DFT results

formula & symmetry & case & method & remark & result & experimental value \\
\hline
MgO & Fm-3m & biaxially strained by -3.6% in the (111) plane & DFT (PBEsol) & - & average volume per atom 8.8 Å^3/atom & unstrained MgO (Fm-3m): volume = 9.33 Å³/atom (diffraction) \\
KLaTe2 & R-3m & under uniaxial strain of -3% in the [1-100] direction, other dimensions fixed & PBE0@PBE & - & computed band gap 2.64 eV & - \\
Cu2BeSiSe4 & Pc & - & hybrid DFT (HSE06) & - & computed minimum vertical gap between the valence and conduction bands 2.45 eV & - \\
WRe & Pm-3m & - & DFT (PBEsol) & - & crystal density 20.27 g/cm³; average nearest-neighbor distance 2.700 Å; unit cell dimension a 3.118 Å; avg. NN distance at the Re site (8 neighbors) 2.700 Å & - \\
CsCu3S2 & P-3m1 & - & r2SCAN+rVV10 & - & average volume per atom 26.2 Å^3/atom & - \\
Ba3CdO4 & Pm-3m & - & DFT-LDA & doubtful: the cell and its end members may not have kept one structure & mixing energy relative to CdO and BaO in the Fm-3m structure 134.1 meV per atom & - \\
CaPtGa & Pnma & - & r2SCAN+rVV10 & - & total magnetic moment per atom 0.00 Bohr magnetons per atom & - \\
ScAlC & Cmcm & - & DFT (r2SCAN) & - & crystal density 3.27 g/cm³; atomisation energy per atom 5.68 eV atom⁻¹; density of states at the Fermi level 0.12 per eV per atom & - \\
ReIrSi3 & P-4c2 & - & DFT (r2SCAN) & - & formation energy from the elements -0.45 eV atom⁻¹ & - \\
ReC2 & P63/mmc & - & DFT (PBEsol) & - & formation energy from the elements 1.36 eV atom⁻¹ & - \\
Rh & Fm-3m & - & r2SCAN+rVV10 & - & average volume per atom 13.7 Å^3/atom & volume = 13.75 Å³/atom (diffraction) \\
NaCl-type PrAs & - & - & DFT (PBE) & - & average volume per atom 28.2 Å^3/atom & volume = 26.96 Å³/atom (diffraction) \\